* NpNaPo2 [#166]: r²SCAN+rVV10 mean Bader charge (Na) 0.85 e, mean Bader charge (Np) 1.59 e, mean Bader charge (Po) -1.22 e
* IrNaCl6 [#15]: hybrid DFT (HSE06) calculated least direct gap 1.04 eV
* Mg2Co5SnB2 [P4/mbm]: DFT (r2SCAN) mean Bader basin volume (Mg) 5.2 Å³, mean Bader basin volume (Co) 13.8 Å³, mean Bader basin volume (Sn) 17.6 Å³, mean Bader basin volume (B) 8.7 Å³
* Mo2W2V [#166]: DFT (r2SCAN) nearest neighbours (W–Mo) 2.69 Å, nearest neighbours (V–Mo) 2.71 Å
* SrO3 [#41], electron carriers: r²SCAN with spin–orbit coupling Seebeck coefficient at 900 K (doping 1e+18 per cm³) -698 μV/K, Seebeck coefficient at 900 K (doping 1e+19 per cm³) -500 μV/K, Seebeck coefficient at 900 K (doping 1e+20 per cm³) -307 μV/K, Seebeck coefficient at 900 K (doping 1e+21 per cm³) -151 μV/K
* EuF3 [Pnma]: hybrid DFT (HSE06) calculated band gap 4.95 eV
* Pt3Ge [#12], (001) face, top layer Pt, then 2 Pt and, on the other side, top layer Ge, then 2 Pt: DFT (r2SCAN) mean surface energy 1.70 J/m², mean tensile surface stress averaged over directions 2.8 N/m
* RuRhPdPt [P4mm]: DFT (r2SCAN) resistivity times mean free path along worst axis 9.98 ×10⁻¹⁶ Ω m²
* RbBC7 [#187]: r²SCAN+rVV10 density 2.43 g/cm³, energy above competing phases -53 meV/atom, cohesive energy 6.91 eV/atom
* Ga4NiCo2Y [#166]: DFT (r2SCAN) log moment slope with log volume 1.73, hydrostatic bulk modulus 108 GPa
* UNa2F8 [#139], (001)-plane biaxial strain: +3.6%: PBEsol+SOC energy relative to the unstrained cell 3.646 meV/atom, mean in-plane stress, positive in tension 1.024 GPa
* Zn2Fr2Te3 [#12]: PET-MAD-S 1.6 (machine-learned potential) formation energy -0.85 eV per atom
* A15 AlMo3: MS2 lattice constant a 4.934 Å; vs experimental value: a = 4.95 Å (A15)
* Co21Ga0.5Cr1.5B6 [Fm-3m], random alloy: DFT (r2SCAN) mean nearest neighbour distances (Co–Ga) 2.38 Å, mean nearest neighbour distances (Co–Cr) 2.35 Å
* Bi2SiO5 [C2/c]: DFT (r2SCAN) bulk modulus 47 GPa; vs experimental value: Bi2SiO5 (monoclinic ferroelectric, Cc): bulk modulus 69 GPa (300 K, high-pressure synchrotron powder XRD)
* EuLu2Se3 [P-3m1]: DFT (r2SCAN) volume 23.9 Å³ per atom
* V3LaO9 [#20]: DFT (r2SCAN) (remark: signs depend on the cell's orientation) piezoelectric stress coefficient (e14) -0.08 C/m², piezoelectric stress coefficient (e25) -0.05 C/m², piezoelectric stress coefficient (e36) 0.08 C/m²
* A15 AuTi3: DFT (r2SCAN) bulk modulus 145 GPa
* Pd5MgSe [#123]: DFT (r2SCAN) reflectance (450 nm) 53 %, reflectance (550 nm) 58 %, reflectance (633 nm) 66 %, reflectance (650 nm) 67 %
* orthorhombic CuGeO3 [Pmma], Bi substituting for Ge, 12.5% Bi: HLE16 (remark: not the ground state; doubtful: the moment doesn't fit the electron count, so bands are partly filled on this k-mesh) net spin moment of the cell 1.646 μB, largest spin moment on one atom 0.152 μB
* olivine-type CaYGaO4 [Pnma], ion: Mn2+, site: Y: r²SCAN+U, scaled to measurement energy of Mn²⁺'s emission from r2SCAN+U 2.15 eV
* PaAu2K2Te4 [#12]: r²SCAN+rVV10 mean Bader charge (K) 0.81 e, mean Bader charge (Au) -0.52 e, mean Bader charge (Pa) 1.91 e, mean Bader charge (Te) -0.62 e
* ZnSr [#221]: DFT (r2SCAN) interband ε2 (3 eV) 3.4, interband ε2 (5 eV) 5.0
* Al7Ba2Ge [#115]: DFT (r2SCAN) resistivity from phonons at 300 K (in the basal plane) 16.98 μΩ cm, resistivity from phonons at 300 K (along c) 185.1 μΩ cm, electron-phonon coupling constant λ 0.373, electrons' mean free path at 300 K 9.825 nm
* ordered TlOBr0.5Cl0.5 [#25]: r²SCAN+rVV10 calculated least direct gap 1.15 eV, calculated band gap with spin-orbit coupling 1.05 eV
* ordered Sr0.5Ca0.5TiO3 [#26]: DFT (r2SCAN) elastic constant (C11) 314 GPa, elastic constant (C12) 123 GPa, elastic constant (C13) 101 GPa, elastic constant (C22) 291 GPa, elastic constant (C23) 65.8 GPa, elastic constant (C33) 257 GPa
* Pt6NiV [#123]: DFT (r2SCAN) quadrupole coupling size (Ni) 37.6 MHz, highest NQR line (Ni) 18.8 MHz
* HfScN2 [#166]: isotropic Eliashberg theory in r²SCAN superconducting temperature by isotropic Eliashberg theory in r2SCAN 1.3 K
* Cmmm Ta5B6(010) on I4/mcm Mo5Si3(101): r²SCAN+rVV10 shortest distance across 2.00 Å
* PrCsS2 [#166], antisite Cs on the Pr sublattice: r²SCAN+rVV10 with HSE06 band edges (remark: further charges may be stable) unpaired electrons outside 4f shells (charge -1) 1, unpaired electrons outside 4f shells (charge -2) 0.00
* AuFrBr3 [#139]: r²SCAN+rVV10 calculated least direct gap 0.58 eV, calculated band gap with spin-orbit coupling 0.49 eV, calculated least direct gap with spin-orbit coupling 0.53 eV
* Lu2WO6(101) (P2/c)/disilicon dinitride oxide (110) (Cmc21) heterojunction: r²SCAN+rVV10 with HSE06 band edges valence offset (film less substrate) -1.60 eV, conduction offset (film less substrate) -3.51 eV